DFT results

monoclinic ordered Sr<sub>0.5</sub>Ca<sub>0.5</sub>AuSb (Cm) by PET-OMAD-S (machine-learned potential) → volume 26.4 Å³ per atom
tetragonal YB<sub>2</sub>C (P4<sub>2</sub>/mbc) by r2SCAN → volume 10.8 Å³ per atom
trigonal BaGaPO (P3m1) by MACE-MPA-0 (machine-learned potential) → volume 21.9 Å³ per atom
tetragonal CuNiRhF<sub>6</sub> (P4<sub>2</sub>nm) by r²SCAN+U → volume 11.8 Å³ per atom
tetragonal Ga<sub>2</sub>AlP<sub>3</sub> (I-4m2), +2% (001) biaxial strain by GFN1-xTB (tight binding) → volume 22.5 Å³ per atom
Ag2SnS2Te (Cmc21), +0.5% uniaxial strain along [100] by MACE-MPA-0 (machine-learned potential) → volume 27.9 Å³ per atom
hexagonal ordered In<sub>0.5</sub>Sc<sub>0.5</sub>N (P-6m2) by PBEsol → volume 13.9 Å³ per atom
rhombohedral ordered InAs<sub>0.8</sub>Sb<sub>0.2</sub> (R3m) by r2SCAN → volume 29.8 Å³ per atom
BaSc2O (Pm) by r2SCAN → volume 28.2 Å³ per atom
tetragonal SrY<sub>2</sub>In<sub>2</sub> (P4/mbm) by r2SCAN → volume 30.1 Å³ per atom
orthorhombic TiSi<sub>3</sub>C<sub>4</sub> (Amm2), uniaxial strain ∥ [010]: +2.25% by PET-OMAD-S (machine-learned potential) → volume 11.1 Å³ per atom
orthorhombic Ca<sub>2</sub>CdBi<sub>2</sub> (Cmc2<sub>1</sub>) by PET-OMat-S (machine-learned potential) → volume 32.0 Å³ per atom
monoclinic Ti<sub>2</sub>SO<sub>2</sub> (C2) by SevenNet-l3i5 (machine-learned potential) → volume 13.1 Å³ per atom
tetragonal Y<sub>2</sub>ScAu<sub>2</sub> (P4/mbm) by r2SCAN → volume 24.0 Å³ per atom
Sc2ZrAg (P4/mmm) by r2SCAN → volume 21.9 Å³ per atom
V3W2Mo3 (Immm) by r2SCAN → volume 14.8 Å³ per atom
rhombohedral Ta<sub>2</sub>V<sub>3</sub>Mn (R-3m) by HSE06 → volume 14.3 Å³ per atom
tetragonal ordered Mg<sub>0.2</sub>Hg<sub>0.8</sub>O (I4/m) by PBEsol → volume 13.6 Å³ per atom
trigonal BiIr2O6 (No. 162) by r2SCAN → volume 12.8 Å³ per atom
Ru2B3 (P63/mmc), at 10 GPa by r2SCAN → volume 9.1 Å³ per atom [measured: Ru2B3 (P63/mmc) at ambient pressure: volume 9.36 Å³/atom (diffraction)]
tetragonal Pb<sub>5</sub>Cu<sub>2</sub>Se<sub>6</sub> (P4mm) by HSE06 → volume 27.3 Å³ per atom
orthorhombic Zn<sub>2</sub>Hf<sub>2</sub>BiSb (Imma) by PBEsol → volume 21.1 Å³ per atom
monoclinic Ca<sub>3</sub>NbO<sub>6</sub> (P2<sub>1</sub>/c) by r2SCAN → volume 13.3 Å³ per atom
trigonal PbSWO<sub>6</sub> (P3) by SevenNet-0 (machine-learned potential) → volume 15.6 Å³ per atom